{"formula": "InSn5Ta2S4", "sg": "P-6m2", "xc": "r²SCAN+rVV10", "density [g/cm³]": 7.28, "energy above competing phases [meV/atom]": 71, "cohesive energy [eV/atom]": 4.68, "states at Fermi level [per eV per atom]": 0.36}
{"formula": "NaPbFe2O6", "sg": "P312", "xc": "r2SCAN meta-GGA", "density [g/cm³]": 5.19, "energy above competing phases [meV/atom]": 119, "cohesive energy [eV/atom]": 4.36}
{"formula": "Fe2PCl", "sg": "P4mm", "case": "sheet, 4 layers", "xc": "rev-vdW-DF2", "remark": "doubtful", "cleavage energy [J/m2]": 0.45}
{"formula": "4Hc-TaSe2", "sg": "P63mc", "xc": "optB86b-vdW", "density [g/cm³]": 8.56, "energy above competing phases [meV/atom]": -56, "states at Fermi level [per eV per atom]": 0.87, "lab value": "TaSe2 (2H, P63/mmc): density = 8.66 g/cm³"}
{"formula": "CsCoO2", "sg": "P21", "xc": "r²SCAN+U", "density [g/cm³]": 5.09}
{"formula": "Cu2ZnGeTe4", "sg": "I-42m", "xc": "HSEsol", "calculated band gap [eV]": 0.46}
{"formula": "cristobalite-type boron arsenate", "sg": "I-4", "case": "(110) biaxial strain, ε = +1%", "xc": "DFT (PBEsol)", "static dielectric constant": 5.8}
{"formula": "HgThSe2", "sg": "R-3m", "xc": "r²SCAN+rVV10", "bulk modulus [GPa]": 19}
{"formula": "wurtzite boron phosphide", "case": "(11-20) biaxial strain, ε = -2.4%", "xc": "DFT (PBEsol)", "strain normal to the (11-20) plane [%]": 0.626}
{"formula": "zinc-blende AlP", "sg": "F-43m", "case": "+1% uniaxial strain along [001]", "xc": "GFN1-xTB (tight binding)", "energy relative to the unstrained cell [meV/atom]": 0.464, "uniaxial stress, positive in tension [GPa]": 0.676}
{"formula": "Pb2HfZrO6", "sg": "P4/mmm", "case": "using the Pb2HfTiO6 cell parameters", "xc": "DFT (PBE)", "hole mass (harmonic mean over directions) [m_e]": 0.439}
{"formula": "BaTlSn4", "sg": "P6/mmm", "xc": "r²SCAN, from the optical spectrum", "plasma energy of the free electrons [eV]": 5.58}
{"formula": "Ni3PtSi2", "sg": "P-62m", "case": "NM calculation", "xc": "r2SCAN meta-GGA", "density [g/cm³]": 10.12, "cohesive energy [eV/atom]": 5.40, "states at Fermi level [per eV per atom]": 0.20}
{"formula": "LuCuS2", "sg": "P21/c", "xc": "r²SCAN, of the electrons alone, at long wavelengths", "birefringence": 0.106, "refractive index": 2.929}
{"formula": "TlAg2RhF6", "sg": "R-3", "xc": "r2SCAN meta-GGA", "volume [Å³/atom]": 15.6}
{"formula": "BaAg2Bi2", "sg": "I4/mmm", "xc": "r2SCAN meta-GGA", "net magnetic moment [μB/atom]": 0.00}
{"formula": "rock-salt LiCl", "sg": "Fm-3m", "case": "at 6 GPa", "xc": "DFT (PBEsol)", "volume [Å³/atom]": 14.4, "lab value": "LiCl (Fm-3m) at ambient pressure: volume = 17.00 Å³/atom (diffraction)"}
{"formula": "HfZn3", "sg": "Fm-3m", "xc": "DFT-LDA", "lowest optical phonon at the zone centre (negative if imaginary) [cm⁻¹]": 157.4}
{"formula": "YAl3C3", "sg": "P6_3/mmc", "xc": "r2SCAN meta-GGA", "formation energy [eV/atom]": -0.43}
{"formula": "rosiaite (lead metaantimonate)", "xc": "PET-OMat-S (machine-learned potential)", "mean lattice thermal conductivity at 300 K [W/(m K)]": 4.652, "lattice thermal conductivity across the c axis at 300 K [W/(m K)]": 5.947, "lattice thermal conductivity along the c axis at 300 K [W/(m K)]": 2.063, "mean lattice thermal conductivity at 300 K with a single isotope of each element [W/(m K)]": 4.676}
{"formula": "double perovskite Ba2ScTaO6", "sg": "Fm-3m", "case": "neutral missing O atom (v_O), O-rich conditions", "xc": "r2SCAN meta-GGA", "formation energy [eV]": 6.98}
{"formula": "Rb3PdF5", "sg": "P4/mbm", "xc": "r2SCAN meta-GGA", "formation energy [eV/atom]": -2.48}
{"formula": "B3N2P", "sg": "Imm2", "xc": "DFT (PBEsol)", "remark": "doubtful", "hole mass (harmonic mean over directions) [m_e]": 0.321}
{"formula": "fcc gold", "case": "under an applied pressure of 12 GPa", "xc": "PET-OMAD-S (machine-learned potential)", "longitudinal speed of sound in a polycrystal [km/s]": 3.586, "transverse speed of sound in a polycrystal [km/s]": 1.203, "elastic Debye temperature [K]": 162.0, "lab value": "Au (Fm-3m) at ambient pressure: longitudinal speed of sound = 3.24 km/s (polycrystal, 295 K), transverse speed of sound = 1200 m/s, or 1.2 km/s (293 K, hard drawn); Au (fcc, Fm-3m) at ambient pressure: Debye temperature = 165 K (0 K, calorimetric)"}